Simulation summary

| Compound | Space group | Case | Theory | Remark | Result | measured |
|---|---|---|---|---|---|---|
| MgCdGe$_2$P$_4$ | P222$_1$ | - | a photovoltaic cell's simulation (drift-diffusion, with HSE06's gap and AMSET on r2SCAN's bands) | - | power conversion efficiency under 520 nm laser illumination 52.9 %; fill factor (FF) under a 520 nm laser 86 %; short-circuit responsivity under a 520 nm laser 399 mA/W; Voc (520 nm laser) 1.54 V | - |
| TlSbSe$_2$ | P1 | - | HSE06 | - | calculated largest eigenvalue gap in the neighborhood of the Fermi level 0.801 eV; calculated HOMO-LUMO energy gap ΔE$_{HL}$ 0.801 eV | TlSbSe2 (monoclinic, P21): band gap 0.82 eV (single crystal) |
| NaBaTiSbO$_6$ | P4/nmm | - | HSE06 | - | calculated electronic band gap 4.01 eV | - |
| Li(N$_2$H$_4$)(BH$_4$) | Cc | - | r2SCAN+rVV10 | - | electron effective mass m$_e$* at 21° to [101] 1.6 m_e; electron effective mass m$_e$* at 11° to [10$\bar{1}$] 2.6 m_e; electron effective mass along b 2.7 m_e | - |
| Li$_4$TaO$_5$(101) | I4/m | top layer half a layer of Li, then O | r²SCAN | - | mean surface energy γ 0.91 J/m²; directionally averaged mean tensile surface stress f -0.2 N/m | - |
| La$_6$Ge$_3$S$_{14}$ | P3 | - | r2SCAN with spin–orbit coupling | - | intrinsic thermopower at 900 K -390 μV K⁻¹ | - |
| ordered Sn$_{0.125}$Si$_{0.875}$ | Cm | - | B3PW91 | - | calculated direct gap E$_g$,dir 1.578 eV | - |
| Ta3O6N | Cm | - | r²SCAN | - | electron DOS effective mass 1.1 m_e; effective conduction band density of states (300 K) 3e+19 cm^-3; energy separation to the next conduction band 0.29 eV; hole mass 3.4 m_e; hole density-of-states effective mass 4.9 m_e; effective density of states at the valence band edge at 300 K 2.7e+20 cm^-3 | - |
| FePt$_3$Sb$_8$ | P2/m | - | r²SCAN | - | DOS(E$_F$) 0.21 per eV per atom | - |
| beta-MoB | Cmcm | - | r²SCAN | - | modulus of rigidity 207 GPa; Young's modulus of elasticity 512 GPa; Poisson's ratio 0.24; crystal density 8.61 g/cm³; bulk modulus B 324 GPa; universal elastic anisotropy index 0.10 | density 8.4 g/cm³ (β); MoB (I41/amd): bulk modulus 311 GPa (powder, angle-dispersive X-ray diffraction in a diamond anvil cell); MoB (α, I41/amd): Young's modulus 345 GPa (298 K) |
| MgPt$_5$Ga | P4/mmm | - | r²SCAN | - | reflection dip wavelength λ$_{dip}$ 540 nm; reflectivity at the dip wavelength 56 % | - |
| La$_6$MnSb$_2$ | P$\bar{6}$2m | 121Sb Mössbauer spectrum | r2SCAN+rVV10 | - | Sb Mössbauer shift δ (w.r.t. InSb) 1.37 mm/s; antimony nuclear quadrupole coupling e²Qq -0.73 mm/s; principal component of the electric field gradient at the antimony site 1.67 ×10²¹ V/m²; quadrupole asymmetry parameter for antimony 0.00 | - |
| ErAgGe | P$\bar{6}$2m | holes | r2SCAN with spin–orbit coupling | The undoped crystal's own electrons and holes change the coefficient by 10 μV/K or more up to 10²⁰ per cm³ at 300 K, up to 10²¹ at 600 K and up to 10²¹ at 900 K, and the second set's often at heavier doping and lower temperature too. Those values, of which some even have their sign reversed, hang on the overlap, and on giving electrons and holes the same relaxation time. r2SCAN can close a real gap. In the DFT code and without spin-orbit coupling, HSE06 gives these bands no gap | Seebeck coefficient (1e+18 cm⁻³ doping, 600 K) -15 μV K⁻¹; Seebeck coefficient (1e+19 cm⁻³ doping, 600 K) -15 μV K⁻¹; Seebeck coefficient (1e+20 cm⁻³ doping, 600 K) -8 μV K⁻¹; Seebeck coefficient (1e+21 cm⁻³ doping, 600 K) 47 μV K⁻¹ | - |
| Ag$_5$HgSbO$_6$ | P$\bar{3}$1c | - | r²SCAN | - | Ag 4d orbital occupancy per atom 9.8; Ag 4d-band center vs. E$_F$ (occupied states) -3.03 eV; Hg 5d orbital occupancy per atom 9.9; Hg 5d-band center vs. E$_F$ (occupied states) -5.45 eV; Sb 5s orbital occupancy per atom 0.7; Sb 5s-band center vs. E$_F$ (occupied states) -8.81 eV | - |
| Ca$_2$BiBr | R$\bar{3}$m | - | r2SCAN+D3(BJ) | doubtful: it includes the strain energy of another functional's geometry | ΔE$_f$ -1.57 eV atom⁻¹ | - |
| CsBaErO$_3$ | Cmcm | - | r²SCAN | - | c-axis hole effective mass 1.7 m_e; m*$_h$,a 2.2 m_e; hole effective mass along b 7.8 m_e | - |
| Ge$_3$Se$_4$O$_2$ | P1 | (010) in-plane biaxial strain of -2.4% | mBJ | - | calculated direct gap E$_g$,dir 2.300 eV | - |
| Mn$_6$GePo$_4$ | I4/mmm | - | r2SCAN+rVV10 | - | ΔE$_f$ -0.28 eV atom⁻¹ | - |
| Na$_2$CeVF$_8$ | P2/m | - | r2SCAN+U | - | principal component of the electric field gradient at the sodium site 1.17 ×10²¹ V/m²; quadrupole asymmetry parameter for sodium 0.48; magnitude of the Na quadrupole coupling constant 2.94 MHz; Na NQR frequency ν$_{NQR}$ (highest line) 1.52 MHz; principal component of the electric field gradient at the vanadium site 8.98 ×10²¹ V/m²; quadrupole asymmetry parameter for vanadium 0.46 | - |
| CuBe$_4$BTe$_6$ | C222 | - | HSE06 with spin-orbit coupling | - | offset of the lowest direct bandgap above the fundamental bandgap (HSE06 hybrid functional with spin–orbit interaction) 0.00 eV; SOC-induced band gap narrowing (HSE06) 0.24 eV | - |
| Mn$_2$Sb$_3$O$_5$I$_3$ | P$\bar{1}$ | - | r2SCAN+U+rVV10 | - | electron effective mass at 6° from the normal to the bc plane 0.57 m_e; effective electron mass along a direction 22° from [010] 1.5 m_e; electron effective mass m$_e$* at 19° to [011] 3.3 m_e | - |
| W$_3$Ru$_3$Pt$_2$ | Pmmm | - | r²SCAN | - | absorption cross section per unit volume of a small sphere in water from 400 to 700 nm 8.3 μm²/μm³; absorption cross section per unit volume of a small sphere in water from 700 to 1350 nm 2.8 μm²/μm³ | - |
| SrAg$_2$Se$_2$ | P$\bar{3}$m1 | - | r2SCAN with spin–orbit coupling | The undoped crystal's own electrons and holes change the coefficient by 10 μV/K or more up to 10¹⁸ per cm³ at 900 K, and the second set's often at heavier doping and lower temperature too. Those values hang on the gap, and on giving electrons and holes the same relaxation time. r2SCAN usually makes a gap too narrow. HSE06 gives these bands a gap of 1.39 eV | undoped thermopower at 600 K with ∇T along a -604 μV K⁻¹; undoped thermopower at 900 K with ∇T along a -401 μV K⁻¹; thermoelectric power of the undoped crystal parallel to the c axis at 600 K -566 μV K⁻¹; thermoelectric power of the undoped crystal parallel to the c axis at 900 K -364 μV K⁻¹ | - |
| Sc2MgS | R3m | - | r²SCAN | - | DOS(E$_F$) 0.75 per eV per atom | - |